Calculated properties

compound & symmetry & functional & result & expt. \\
\hline
cubic CsPaO3 & Fd-3m & r²SCAN+rVV10 & calculated density 6.90 g/cm³; atomisation energy per atom 6.58 eV/atom & - \\
anti-Th3P4-type Sm4Bi3 & - & DFT-r2SCAN & calculated density 9.32 g/cm³; formation energy ΔE_cp relative to the most competing phases 36 meV/atom; total DOS at the Fermi energy 0.62 per eV per atom & - \\
orthorhombic TlAuO2 & Cmcm & DFT-r2SCAN & calculated density 9.41 g/cm³; atomisation energy per atom 3.20 eV/atom & - \\
tetragonal YPd2Si2 & I4/mmm & DFT-PBEsol & calculated density 7.144 g/cm³; average nearest-neighbor distance ⟨d_NN⟩ 2.525 Å; lattice parameter a 4.096 Å; cell parameter along the c axis 9.917 Å; average distance from the Y site to its 16 nearest neighbors 3.168 Å & a = 4.128, c = 9.857 Å (powder, X-ray diffraction) \\
orthorhombic LaLuSe3 & Cmcm & DFT-r2SCAN & calculated density 6.83 g/cm³; formation energy ΔE_cp relative to the most competing phases -6 meV/atom; atomisation energy per atom 5.41 eV/atom & - \\
(As4S4)2(SCl2) & P1 & r²SCAN+D4 & calculated density 3.08 g/cm³ & - \\
orthorhombic CsLiMgI4 & I222 & DFT-r2SCAN & calculated density 3.49 g/cm³; atomisation energy per atom 2.73 eV/atom & - \\
monoclinic Tl2MnPdCl6 & C2 & r²SCAN+U & calculated density 5.26 g/cm³; formation energy ΔE_cp relative to the most competing phases 19 meV/atom & - \\
Ca3Ir4Si4 & I-43m & DFT-r2SCAN & calculated density 8.14 g/cm³; formation energy ΔE_cp relative to the most competing phases -23 meV/atom; atomisation energy per atom 5.82 eV/atom; total DOS at the Fermi energy 0.46 per eV per atom & - \\
RbCaLuSe3 & P3m1 & r²SCAN+rVV10 & calculated density 5.26 g/cm³; atomisation energy per atom 4.64 eV/atom & - \\
trigonal CaAlSiH & P3m1 & DFT-PBE & calculated density 2.29 g/cm³; formation energy ΔE_cp relative to the most competing phases 5 meV/atom; atomisation energy per atom 3.44 eV/atom & - \\
CsTaS3 & Cmc21 & DFT-PBE & calculated density 4.54 g/cm³; formation energy ΔE_cp relative to the most competing phases -31 meV/atom; atomisation energy per atom 4.78 eV/atom & - \\